DFT results

* AgZnF$_{5}$ (space group #15): r2SCANh theoretical bandgap 1.8 eV
* AgAu$_{3}$Ga$_{2}$ (space group #15): r²SCAN average Bader charge of Ag 0.17 e, average Bader charge of Au -0.50 e, average Bader charge of Ga 0.66 e
* NiTa$_{2}$O$_{6}$ (space group #60): r2SCAN+U number of 3d electrons per nickel atom in filled states 8.2, band center ε_3d − E$_{VBM}$ of occupied Ni states -2.21 eV, number of 5d electrons per tantalum atom in filled states 2.3, band center ε_5d − E$_{VBM}$ of occupied Ta states -4.01 eV, number of 2p electrons per oxygen atom in filled states 4.9, band center ε_2p − E$_{VBM}$ of occupied O states -2.85 eV
* Tl$_{3}$PaNp$_{2}$S$_{6}$ (space group #12): r2SCAN+rVV10 net magnetic moment μ 0.8 μ_B/atom
* TaNbVWTe8 (space group Cm), +3% biaxial strain in the (100) plane: rVV10 volume 28 Å³ per atom
* Cu$_{3}$PSe$_{2}$S$_{2}$ (space group #31), 300 K: r²SCAN median mean free path of heat-carrying phonons 95 nm, median group velocity of heat-carrying phonons 2.4 km s⁻¹, median phonon scattering time for heat-carrying modes 25 ps
* MgTe (space group #166): r²SCAN volume 26 Å³ per atom; vs experiment: MgTe (P63mc): volume = 33.00 Å³/atom (diffraction)
* TlDySe2 (space group R-3m), interstitial Dy, in the growth that favours it most: r2SCAN+rVV10 with HSE06 band edges formation energy at the VBM for charge state +3 1.31 eV, formation energy at the VBM for charge state +2 1.82 eV, formation energy at the VBM for charge state +1 2.35 eV, formation energy at the VBM for charge state 0 3.61 eV, formation energy at the VBM for charge state -1 5.09 eV
* ordered Ta$_{2.5}$Nb$_{0.5}$Mn$_{2}$ (space group #123): r²SCAN (remark: metallic, and in good metals electrons carry most of the heat) Pugh's ratio B/G 2.25, speed of longitudinal sound waves 5.27 km s⁻¹, transverse sound velocity 2.78 km s⁻¹, average speed of sound 3.11 km s⁻¹, Debye temperature (Θ$_{D}$) 376 K, minimum lattice thermal conductivity 0.99 W m-1 K-1
* wittichenite BiCu$_{3}$S$_{3}$: r2SCAN+rVV10, corrected for spin-orbit coupling enthalpy of formation -0.3 eV per atom; vs experiment: formation enthalpy = -209.9 kJ/mol (298 K, EMF)
* MnGa$_{5}$ (space group #140): r²SCAN plasma frequency 3.82 eV, r.m.s. Fermi speed 4.45 ×10⁵ m/s, λ × ρ$_{0}$ 16.6 ×10⁻¹⁶ Ω m², lowest plasma frequency ω$_{p}$ 3.65 eV, maximum plasma energy ħω_p 4.14 eV, resistivity–mean free path product along the best axis 15.5 ×10⁻¹⁶ Ω m²
* Cu$_{4}$AuAl (space group #12): r²SCAN absorption cross section per particle volume (C$_{abs}$/V) for a small sphere immersed in water, 400 to 700 nm 26 μm²/μm³, absorption cross section per particle volume (C$_{abs}$/V) for a small sphere immersed in water, 700 to 1350 nm 1.6 μm²/μm³